Hf4ZrTiN4O6 (space group Cm) was studied in r²SCAN, where its ΔH_f equals -2.98 eV per atom.
NiAuO2 (space group R-3m) was studied in r2SCAN+U, where its 11 component of the elastic stiffness tensor in Voigt notation equals 200 GPa, its 12 component of the elastic stiffness tensor in Voigt notation equals 123 GPa, its 13 component of the elastic stiffness tensor in Voigt notation equals 121 GPa, its 33 component of the elastic stiffness tensor in Voigt notation equals 510 GPa, its 44 component of the elastic stiffness tensor in Voigt notation equals 35.5 GPa and its 14 component of the elastic stiffness tensor in Voigt notation equals 4.5 GPa.
Within r²SCAN, PrMnSi₂ (space group Cmcm, no. 63) is found to have a net moment of the non-4f electrons of 0.00 μB per formula unit.
Within r2SCAN+rVV10 with HSE06 band edges, a Cu₂SiSe₃(010)/SrMg₂Sb₂(0001) heterostructure is found to have a valence-band edge of Cu₂SiSe₃ above that of SrMg₂Sb₂ of -0.05 eV and a conduction-band edge of Cu₂SiSe₃ above that of SrMg₂Sb₂ of 0.07 eV.
Within r²SCAN, Co₂Be₉Si (space group P-4m2, no. 115) is found to have a B_0 of 168 GPa.
Within r2SCAN+U, AlW₂MoO₈ (space group P2/c, no. 13) is found to have a 44 component of the elastic stiffness tensor in Voigt notation of 97.2 GPa, a 55 component of the elastic stiffness tensor in Voigt notation of 120 GPa, a 66 component of the elastic stiffness tensor in Voigt notation of 97.9 GPa, a 15 component of the elastic stiffness tensor in Voigt notation of -8.1 GPa, a 25 component of the elastic stiffness tensor in Voigt notation of -5.4 GPa and a 35 component of the elastic stiffness tensor in Voigt notation of -22.2 GPa.
KCu₄S₃ (space group P4/mmm, no. 123) was studied in r²SCAN, where its absorption cross section per unit volume of a small sphere in water from 400 to 700 nm equals 5.7 μm²/μm³ and its absorption cross section per unit volume of a small sphere in water from 700 to 1350 nm equals 8.4 μm²/μm³.
Within r2SCAN+rVV10, Te₂₄O₄₉ (space group P1, no. 1) is found to have an energy relative to the most stable decomposition products of 37 meV per atom.
Experiment gives FeAl (B2, Pm-3m) a formation enthalpy of -50 kJ/mol. Within r²SCAN, iron monoaluminide (space group Cm, no. 8) is found to have a ΔH_f of -0.20 eV per atom.
Within r2SCAN+D3(BJ), substitutional Ti on the Ca site in Ca₂RhIn₃ (space group R-3m, no. 166) (substituted fraction x = 1/8) is found to have a N(E) within ~0.4 eV of E_F of 0.539 states/eV per atom, a spin polarization P close to the Fermi level of 12.10 % and a maximum local spin moment of 1.718 μB.
Ca₃ZnO₄ (space group Pm-3m, no. 221) was studied in LDA, where its hole effective mass (harmonic mean over directions) equals 1.018 mₑ, its shear modulus (VRH average) equals 85.95 GPa, its Hill Young's modulus E_H equals 213.6 GPa, its ω_max(Γ) of the simulation cell equals 429.9 1/cm, its Poisson's ratio (Hill) equals 0.243 and its longitudinal wave velocity of the polycrystalline aggregate equals 7.731 km/s.
NbW₂Se₂Te₄ (space group P3m1, no. 156) was studied in optPBE-vdW, where its ΔH_f equals -0.30 eV per atom.
V₃Ru (space group Fm-3m, no. 225) was studied in r²SCAN, where its ⟨V_Bader⟩(V) equals 10.8 Å³ and its ⟨V_Bader⟩(Ru) equals 20.0 Å³.
Within r2SCAN+rVV10, RbYTe₄ (space group P4/nbm, no. 125) is found to have an EFG V_zz (Te) of 71.9 ×10²¹ V/m² and an EFG asymmetry parameter η at the Te site of 0.20.
Within r2SCAN+rVV10, LiVMoO₆ (space group R3, no. 146) is found to have a ρ of 4.28 g cm⁻³, an energy relative to the most stable decomposition products of 34 meV per atom and a cohesive energy of the solid of 5.62 eV per atom.
A (1 0 2) slab of AgHg₂InTe₄ (space group I-42m, no. 121) was studied in r²SCAN, where its surface energy γ equals 0.23 J/m².
Within LDA, Li₂Nb₂Se₃Te (space group P3m1, no. 156) (remark: without LO-TO splitting) is found to have a highest Γ-point phonon frequency of 393 1/cm.
Within PBEsol with spin–orbit coupling, Ca₂IrAl₃ (space group P6₃/mmc, no. 194) is found to have an a-axis resistivity at 300 K of 42 μΩ cm and a c-axis resistivity at 300 K of 49 μΩ cm.
YScO₂Te (space group P2₁/m, no. 11) was studied in r2SCAN with spin–orbit coupling, where its undoped electrical conductivity over relaxation time along the best-conducting direction at 900 K equals 0.0013 ×10¹⁸ per Ω m s, its intrinsic conductivity per relaxation time σ/τ at 900 K along the second most conductive axis equals 0.00051 ×10¹⁸ per Ω m s and its smallest principal value of intrinsic σ/τ at 900 K equals 0.00023 ×10¹⁸ per Ω m s.
Co₂Rh₃ (space group C2/m, no. 12) was studied in r²SCAN, where its bare intraband plasma frequency ħω_p equals 5.38 eV, its minimum unscreened plasma energy over polarizations equals 4.59 eV, its ħω of the lowest plasmon equals 22.47 eV, its localised surface plasmon Q factor (−ε_1/ε_2) for 633 nm light equals 0.73, its solar energy absorption of an opaque layer equals 24 % and its T_vis of a 10 nm film equals 14 %.
In the lab, PbWO4 (I41/a) shows a volume of 15.04 Å³/atom (290 K, diffraction). Within r2SCAN+D4, scheelite-type lead(II) tungstate is found to have a cell volume per atom of 15.0 A^3/atom.
C8H8HoNO9 (space group P-1) was studied in r2SCAN+rVV10 shifted to the HSE06 gap (remark: 4f levels left out), where its photon energy hν at the 1 per micron onset of direct absorption equals 3.94 eV, its calculated absorption onset energy minus bandgap equals 0.10 eV, its photon energy hν at the 10 per micron onset of direct absorption equals 4.01 eV, its absorption coefficient at 589 nm from direct transitions equals 0.00 per μm and its ideal solar cell efficiency η (thickness L = 0.5 μm, direct absorption) equals 0.1 %.
Within r²SCAN, Pd₆AuSn (space group P4/mmm, no. 123) is found to have a ΔH_f of -0.28 eV per atom.
A H interstitial in GeNb₂Te₄ (space group P2₁/c, no. 14) (at the allowed chemical potentials that minimize its formation energy) was studied in r2SCAN+rVV10 with HSE06 band edges, where its ΔH_f (E_F = E_VBM + E_g/2) equals 1.68 eV.